Simulation summary

CaMg2Bi2 in P-3m1, at 4 GPa
functional: GLLB-SC
electron effective mass: 0.31 electron masses

samarium iron palladium oxide (Sm4Fe3PdO12) in P-1, No. 2
functional: r²SCAN
remark: 4f moments left out
largest atomic moment: 3.80 μB
magnetisation: 0.05 T
size of the spin polarisation at Fermi level: 32 %
lead of parallel spins over the best other order: -206 meV per magnetic atom

α-GeSe in Pnma, No. 62, 2D slab, 1-layer slab
functional: LDA
remark: doubtful
cleavage energy: 0.41 J/m²

wurtzite BP in P63mc, -2.4% biaxial strain in the (11-20) plane
functional: PBEsol on HSE06 bands+SOC
remark: doubtful
electron mobility at 300 K (mean over directions): 900.0 cm²/(V s)
electron mobility at 300 K (in the strained plane, on average): 323.2 cm²/(V s)
electron mobility at 300 K (normal to the strained plane): 2054 cm²/(V s)
hole mobility at 300 K (normal to the strained plane): 2999 cm²/(V s)
experiment: unstrained BP (sphalerite, low-temperature, F-43m): hole mobility = 70 cm²/(V s) (298 K); unstrained BP (zincblende, F-43m): electron mobility = 120 cm²/(V s) (300 K, drift mobility)

Ba2HfO4 in I4/mmm
functional: r²SCAN
hole mass in the heaviest direction: 3.38 mₑ
holes' distance to the next band at their edge: 0.51 eV
electrons' least distance to the next band, among the states near their edge: 0.16 eV
holes' least distance to the next band, among the states near their edge: 0.23 eV
distance from the electrons' edge to the other spin's: 0.00 eV
distance from the holes' edge to the other spin's: 0.00 eV

Th(AsO4)Cl in C2/m, No. 12
functional: r²SCAN
magnetic moment: 0.00 μB per atom

B2PSb in R3m, No. 160
functional: GGA-PBEsol
lowest optical phonon at the zone centre (negative if imaginary): 146.9 cm⁻¹

intermetallic Hf6Cu8Be15 in Fm-3m, No. 225
functional: r²SCAN
calculated band gap: 0.00 eV

KNi2S2 in I4/mmm
functional: GGA-PBE
volume: 18.5 Å³ per atom
experiment: volume = 18.44 Å³/atom (diffraction)

Na2MgSiS4 in C2, No. 5
functional: the Bethe-Salpeter equation (on r²SCAN's bands)
total oscillator strength of the first bright exciton: 0.21 per nm³
height of the lowest singlet exciton above the lowest triplet: 378.6 meV
best-polarised oscillator strength of the first bright exciton: 0.6 per nm³
binding energy of the lowest singlet exciton by the Bethe-Salpeter equation: 0.862 eV
height of the first bright exciton above the lowest singlet: 0.000 meV

magnesium cadmium zinc oxide (Mg2CdZn2O5) in R3m, No. 160
functional: LDA
calculated widest gap near the Fermi level: 0.809 eV
calculated gap between filled and empty levels: 0.809 eV

MoTeSe in P63mc
functional: HSE06+D3
formation energy: -0.53 eV per atom